Simulation summary

DFT (r2SCAN) run on C54 TiSi2 (space group Fddd), (010) surface, ending in Si over Ti finished: WF = 4.67 eV [expt.: TiSi2 (Fddd): work function 4.1 eV]
DFT (r2SCAN) run on cubic LiThPdIn (space group F-43m, cubic) finished: E_hull = 52 meV/atom, cohesive energy Ec = 4.11 eV per atom, theoretical density = 9.23 g/cm3, spin-orbit-corrected formation energy per atom = -0.618 eV per atom
SevenNet-l3i5 (machine-learned potential) run on CdBe2ZnS4 (space group P3m1) finished: cell volume per atom = 18.4 Å³/atom
DFT (r2SCAN) run on rhombohedral ScMg2Ni9 (space group R-3m, rhombohedral) finished: μ_0M_s = 0.25 T, spin polarisation at the Fermi level = -46 %
DFT (r2SCAN) run on orthorhombic Ca3Ag2In (space group Cmmm, orthorhombic) finished: ρλ figure of merit along the worst transport axis = 23.7 ×10⁻¹⁶ Ω m²
r2SCAN+rVV10 run on monoclinic BaSrSiS4 (space group P2_1/m, monoclinic) finished: constant-volume specific heat (Cv, 298 K) = 0.407 J g⁻¹ K⁻¹
DFT (r2SCAN) run on 6-MnP4 finished: G-modulus = 126 GPa, Young modulus = 294 GPa, Poisson's ratio = 0.16, theoretical density = 4.10 g/cm3, inverse volume compressibility = 144 GPa, A^U = 0.29 [expt.: density 4.07 g/cm³ (triclinic 6-layer (6L), 298 K, X-ray density)]
DFT (r2SCAN) run on quaternary Heusler MnFeCoGe finished: CIE L* = 78, a* = -3, CIE b* = 4, CIE 1976 a,b chroma = 5
r2SCAN+U ΔSCF, scaled to measurement run on triclinic LaMgBePN4 (space group P1, triclinic) finished: est. first 4f-to-5d transition energy of Ce(III) in absorption = 2.17 eV
TASK run on monoclinic K2AgAuS2 (space group C2/m, monoclinic) finished: electron effective mass m* = 0.53 m_e
DFT (r2SCAN) run on cubic ordered Ge2.5Si0.5N4 (space group F-43m, cubic), +1.5% isotropic strain within the (111) plane finished: a = 8.206 Å, theoretical density = 6.051 g/cm3, average distance from each atom to its closest neighbor = 1.894 Å, shortest N nearest-neighbour distance = 1.810 Å, longest N bond length in the first coordination shell = 2.024 Å, (111) out-of-plane strain = -0.432 %
DD-RSH-CAM run on monoclinic K2ThSeS2 (space group C2/m, monoclinic), nitrogen incorporated on the sulfur sublattice (NS) finished: (2+/+) defect level above the top of the valence band = 1.33 eV, (2+/+) defect level below the bottom of the conduction band = 3.14 eV, (+/−) defect level above the top of the valence band = 1.97 eV, (+/−) defect level below the bottom of the conduction band = 2.50 eV
r2SCAN+rVV10 shifted to the HSE06 gap run on SrI2-type EuI2 finished: lowest photon energy with direct absorption coefficient α_dir ≥ 1 μm⁻¹ = 3.56 eV, calculated onset–gap separation (E_onset − E_gap) = 0.06 eV, lowest photon energy with direct absorption coefficient α_dir ≥ 10 μm⁻¹ = 3.78 eV, direct optical absorption coefficient α at λ = 589 nm = 0.00 per μm, photovoltaic efficiency limit of a 0.5 μm film from direct optical transitions = 1.0 %
hybrid DFT (HSE06) run on BiMgSe2I (space group C2/m) finished: calculated minimum direct energy gap = 2.37 eV, calculated band gap with SOC = 1.78 eV, calculated minimum vertical band gap in the presence of SOC = 1.78 eV
HSE06 with spin–orbit coupling run on rhombohedral YBi(BO3)2 (space group R-3, rhombohedral), free carriers (electrons) finished: peak thermoelectric power factor per relaxation time at 300 K = 13 ×10¹⁰ W/(m K² s), peak thermoelectric power factor per relaxation time at 600 K = 20 ×10¹⁰ W/(m K² s), peak thermoelectric power factor per relaxation time at 900 K = 19 ×10¹⁰ W/(m K² s)
r2SCAN+rVV10 with HSE06 band edges run on tetragonal RbNaS (space group P4/nmm, tetragonal), vanadium incorporated on the sodium sublattice, at the defect's most favorable μ limit (remark: further charges may be stable) finished: ΔEf(q = +4) with the Fermi energy at the VBM = -2.04 eV, ΔEf(q = +3) with the Fermi energy at the VBM = -2.78 eV, ΔEf(q = +2) with the Fermi energy at the VBM = -2.81 eV, ΔEf(q = +1) with the Fermi energy at the VBM = -1.12 eV, ΔEf(q = 0) with the Fermi energy at the VBM = 2.05 eV
r2SCAN and r2SCAN+rVV10 run on rhombohedral BiAuSeS (space group R3m, rhombohedral) (remark: signs depend on the cell's orientation) finished: electro-optic tensor element r22 = -0.78 pm/V, electro-optic tensor element r13 = -0.33 pm/V, electro-optic tensor element r33 = 0.09 pm/V, electro-optic tensor element r51 = 0.09 pm/V
DFT (r2SCAN) run on orthorhombic MgGeN2 (space group Pna21), Ge 3d core level, reference: germanium, in space group 227 finished: core-level-to-VBM binding energy difference = 28.44 eV, XPS chemical shift = -0.92 eV, core-level shift excluding final-state screening = -1.69 eV, final-state contribution to the CLS = 0.77 eV
r2SCAN+rVV10 run on C3H14FGe2InN2O7 (space group P-1) finished: E_hull = 70 meV/atom, cohesive energy Ec = 4.16 eV per atom, theoretical density = 2.83 g/cm3
PET-OMAD-S (machine-learned potential) run on tetragonal Rh2PtAl3 (space group P4/mmm, tetragonal) (remark: doubtful: the cell is unstable against strain in DFT) finished: elastic tensor component C11 = 201.2 GPa, elastic tensor component C12 = 204.7 GPa, elastic tensor component C13 = 156.2 GPa, elastic tensor component C33 = 283.8 GPa, elastic tensor component C44 = 103.6 GPa
MACE-MPA-0 (machine-learned potential) run on fcc Cr finished: cell volume per atom = 12.1 Å³/atom [expt.: volume 12.46 Å³/atom (diffraction)]
hybrid DFT (HSE06) run on tetragonal ZrNiAuSi2 (space group I-4m2, tetragonal) finished: calculated bandgap energy = 0.00 eV
HSE06+D3 run on In2AsSe (space group P-3m1) finished: calculated bandgap energy = 0.44 eV
r2SCAN+rVV10 run on Sr2SeBr2 (space group R-3m) finished: electron effective mass m* = 0.71 m_e
r2SCAN+rVV10 with HSE06 band edges run on Pn-3m SiC2N4(110) on F-43m GaN(110) finished: valence-band offset (SiC2N4 minus GaN) = -1.57 eV, conduction-band offset (SiC2N4 minus GaN) = 0.99 eV
r2SCAN+U run on triclinic ZnSc2VO6 (space group P1, triclinic) finished: B/G = 2.21, longitudinal sound velocity = 7.31 km s⁻¹, shear wave velocity = 3.88 km s⁻¹, mean sound speed = 4.34 km s⁻¹, TD = 582 K, minimal lattice thermal conductivity (k_min) = 1.7 W/(m·K)
DFT (r2SCAN) run on triclinic BaO6H4 (space group P1, triclinic) finished: E_hull = 218 meV/atom, cohesive energy Ec = 3.55 eV per atom, theoretical density = 3.38 g/cm3 [expt.: BaO6H4 (β): density 3.38 g/cm³ (X-ray)]
DFT (PBEsol) run on rhombohedral Pd6Ga6Al2Cd (space group R-3, rhombohedral) finished: E_mix (ref. Pd2Ga2Al and Pd2Ga2Cd, both P-3m1) = -0.597 meV/atom
DFT (r2SCAN) run on tetragonal Hf2Nb2In (space group I4/mmm, tetragonal) finished: DOS(EF) (with SOC) = 0.81 per eV per atom
DFT (r2SCAN) run on trigonal ScPt2ZnGa2 (space group P-3m1, trigonal) finished: G-modulus = 28.1 GPa, Young modulus = 78.8 GPa, Poisson's ratio = 0.40, theoretical density = 11 g/cm3, inverse volume compressibility = 123 GPa, A^U = 2.4
DFT (r2SCAN) run on cubic Ba6ThO8 (space group Fm-3m, cubic) finished: lattice contribution to the thermal conductivity along a at 300 K (Boltzmann transport, r2SCAN functional) = 1.61 W/(m·K), lattice contribution to the thermal conductivity along b at 300 K (Boltzmann transport, r2SCAN meta-GGA) = 1.61 W/(m·K), c-axis lattice thermal conductivity at 300 K from the Boltzmann transport equation with r2SCAN = 1.61 W/(m·K), phonon mean free path at 50% cumulative lattice thermal conductivity at 300 K (BTE, r2SCAN) = 5.9 nm, isotopically pure average lattice thermal conductivity at 300 K (r2SCAN, BTE) = 1.61 W/(m·K), four-phonon scattering rate of heat-carrying phonons normalized to their total rate at 300 K (Boltzmann equation, r2SCAN functional) = 16.3 %
r2SCAN+rVV10 run on Fm-3m Fe3Al(110) on I-42d MgGeAs2(110) (remark: this method failed a lab check: work of separation) finished: work of separation W_sep = 2.19 J/m^2